At the PET-OMAD-S (machine-learned potential) level, trigonal Ca2MgTe3 (calcium magnesium telluride) [No. 164] shows an entropy at 298.15 K of 239.58 J/(mol K).
According to DFT-PBEsol, trigonal intermetallic Cu2Al3 [No. 164] has an entropy at 298.15 K of 141.50 J/(mol K).
At the DFT-r2SCAN level, tetragonal CuGaSe2 (copper gallium selenide) [No. 84] shows an entropy at 298.15 K of 161.24 J/(mol K).
At the PET-OMAD-S (machine-learned potential) level, rhombohedral Sc2InGaN4 (scandium indium gallium nitride) [No. 166] shows an entropy at 298.15 K of 154.40 J/(mol K).
According to DFT-PBEsol, La2AsTe [P4/mmm] has an entropy at 298.15 K of 167.20 J/(mol K).
At the DFT-PBEsol level, hexagonal SrO (strontium oxide) [No. 194] shows an entropy at 298.15 K of 53.92 J/(mol K). Experimentally, SrO (Fm-3m) has a standard entropy of 54.4 J/(mol K) (298.15 K, evaluated compilation).
According to DFT-PBEsol, tetragonal HfTaC2 (hafnium tantalum carbide) [No. 123] has an entropy at 298.15 K of 79.20 J/(mol K).
At the PET-OMAD-S (machine-learned potential) level, rhombohedral BaTiO3 [No. 160] (at p = 4 GPa) shows an entropy at 298.15 K of 105.50 J/(mol K). Experiment gives BaTiO3 (tetragonal, P4mm) at ambient pressure a standard entropy of 108 J/(mol K).
At the DFT-r2SCAN level, hexagonal LaZrB4 (lanthanum zirconium boride) [No. 191] shows an entropy at 298.15 K of 94.98 J/(mol K).
According to DFT-r2SCAN, beta-cristobalite SiO2 [I-42d] has an entropy at 298.15 K of 40.62 J/(mol K). As measured, SiO2 (quartz, P3121) has a standard entropy of 41.84 J/(mol K) (298.15 K).
According to PET-OMAD-S (machine-learned potential), trigonal CaMg2Sb2 (calcium magnesium antimonide) [No. 164] has an entropy at 298.15 K of 181.25 J/(mol K).
According to DFT-PBEsol, D022 TiAl3 [No. 139] has an entropy at 298.15 K of 89.52 J/(mol K). Experiment gives TiAl3 (I4/mmm) a standard entropy of 94.6 J/(mol K) (γ, 298 K).
At the DFT-PBEsol level, rhombohedral NbB2 (niobium boride) [No. 166] shows an entropy at 298.15 K of 45.00 J/(mol K). In experiments on NbB2 (hexagonal, P6/mmm), the standard entropy is 37.4 J/(mol K) (298 K).
According to PET-OMAD-S (machine-learned potential), ZrAlC2 [P4/mmm] has an entropy at 298.15 K of 73.64 J/(mol K).
According to PET-OMAD-S (machine-learned potential), tetragonal BaMg2P2 (barium magnesium phosphide) [No. 139] has an entropy at 298.15 K of 153.00 J/(mol K).
At the DFT-PBEsol level, trigonal In3PAsSb [No. 156] shows an entropy at 298.15 K of 234.42 J/(mol K).